Simulation summary

## D022 VNi3
MACE-MPA-0 (a learned potential that was trained on PBE), at its own relaxed structure and not DFT's results
V/N: 11.3 Å³ per atom
measured: volume 11.31 Å³/atom (diffraction)

## ZnMoTeO6 (space group P21212)
r2SCAN results
V/N: 13.2 Å³ per atom
measured: volume 13.16 Å³/atom (293 K, diffraction)

## PtHgF6 (space group R-3, no. 148), uniaxial strain ε = -0.8% along [0001]
r2SCAN results
V/N: 14.1 Å³ per atom

## Nd4Cu5O11 (space group C2/m)
r2SCAN+U results
V/N: 13.2 Å³ per atom

## CaNiSi2 (space group R-3m, no. 166)
PET-OMat-S (machine-learned potential) results
V/N: 17.6 Å³ per atom

## Cs2USBr5 (space group I4mm, no. 107)
r2SCAN+U results
V/N: 37.7 Å³ per atom

## β-CuCNS (space group P63mc, no. 186), -0.5% (10-10) biaxial strain
optPBE-vdW results
V/N: 17.7 Å³ per atom
measured: unstrained CuCNS (Pbca): volume 16.53 Å³/atom (diffraction)

## B33 ZrPd
MS2 results
V/N: 18.8 Å³ per atom

## ScTi2Mo (space group P4/mmm, no. 123)
r2SCAN results
V/N: 18.5 Å³ per atom

## CaSc(BO3)2 (space group R-3)
r2SCAN results
V/N: 11.3 Å³ per atom

## AuCu2SbS4 (space group I-42m, no. 121)
HSEsol results
V/N: 20.1 Å³ per atom

## ScHfZnIn (space group P4mm, no. 99)
r2SCAN results
V/N: 19.9 Å³ per atom